Computed values

Crystal; Symmetry; System; Theory; Remark; Total (electronic + ionic) dielectric constant; experiment
PtSiS; P213, #198; -; DFT (r2SCAN); -; 18.5; -
NbSc2SbO8; Cm, #8; -; DFT-PBEsol; -; 20.9; -
rock-salt PbTe; Fm-3m; -; DFT-PBEsol; doubtful; 192.8; static permittivity 414 (298 K)
AlGaInN3; P3m1, #156; biaxial ε_∥ = +1.5%, (11-20) plane; DFT-PBE; -; 70.5; -
Li3NaH4; Pmmm, #47; biaxial ε_∥ = -0.75%, (100) plane; DFT-PBE; -; 37.5; -
B2 cesium chloride; -; biaxial ε_∥ = +0.5%, (001) plane; DFT (LDA); -; 7.4; unstrained CsCl (CsCl structure, Pm-3m): static permittivity 7.03 (350 K)
LuCsS2; P-3m1, #164; -; DFT (r2SCAN); -; 12.1; -
lithium hexafluorotantalate (LiTaF6); R-3, #148; -; DFT (r2SCAN); -; 6.2; -
Li2HgO2; I4/mmm; -; DFT (r2SCAN); -; 5.0; -
LaRbO2; R-3m, #166; -; DFT (LDA); -; 17.8; -
CuCsBr2; I-4m2, #119; -; r2SCAN+rVV10; -; 6.7; -
B2NP; I-42d, #122; -; DFT-PBEsol; -; 9.1; -
AlGaIn2O6; P-6m2, #187; biaxial ε_∥ = -1.5%, (0001) plane; DFT-PBE; -; 11.7; -
α-lithium aluminum oxide; R-3m, #166; biaxial ε_∥ = +0.5%, (0001) plane; DFT-PBEsol; -; 11.5; -
w-BN; P63mc; +0.75% biaxial strain in the (0001) plane; DFT-PBEsol; -; 6.8; unstrained BN (phase not stated): static permittivity 7.1
cubic aluminum nitride; F-43m, #216; uniaxial [111] strain of +0.75%; PBE+D4; -; 8.4; AlN (F-43m): static permittivity 8.07 (film, from the ellipsometric dielectric function)
Pt2As3P; R-3; -; DFT (r2SCAN); -; 25.2; -
HfZr2GeO8; I-4, #82; -; DFT-PBEsol; -; 24.3; -
wurtzite ZnO; P63mc; +1.5% shear strain between [11-20] and [0001]; DFT (LDA); doubtful; 9.7; unstrained ZnO (P63mc): static permittivity 8.75
Ba2TiSnO6; Fm-3m; -; DFT-PBEsol; -; 31.0; -
potassium tetraperoxoniobate (K3Nb(O2)4); I-42m, #121; -; DFT (r2SCAN); -; 10.4; -
wurtzite gallium(III) nitride; -; 16 GPa; DFT-PBEsol; -; 9.3; GaN (P63mc) at ambient pressure: static permittivity 9 (300 K)
MgCa2F6; P312, #149; -; DFT (r2SCAN); -; 8.5; -
LiCo4AlO8; F-43m; -; DFT (r2SCAN); -; 8.6; -
ZnMgO2; R3m, #160; -; DFT-PBEsol; -; 7.6; -
cubic BaZrO3; Pm-3m; -2.4% uniaxial strain along [110]; DFT-PBEsol; doubtful; 58.4; unstrained BaZrO3 (cubic perovskite, Pm-3m): static permittivity 43
barium aluminum tantalate (Ba2AlTaO6); P4/mmm, #123; -; DFT-PBE; -; 49.9; -
AgK2As; Cmcm, #63; -; r2SCAN+rVV10; -; 10.3; -
BeNaP; P63/mmc, #194; -; r2SCAN+rVV10; -; 10.1; -
tin(II) sulfide (SnS); Pnma, #62; -; DFT-PBEsol; doubtful; 45.4; static permittivity 32 (orthorhombic, distorted NaCl)
CaMgGe2O6; R-3; -; DFT-PBEsol; -; 9.2; -
α-quartz germania; P3221, #154; biaxial ε_∥ = +1.2%, (0001) plane; DFT-PBE; -; 6.3; unstrained GeO2 (phase not stated): static permittivity 7.44 (in the basal plane, 298 K, infrared)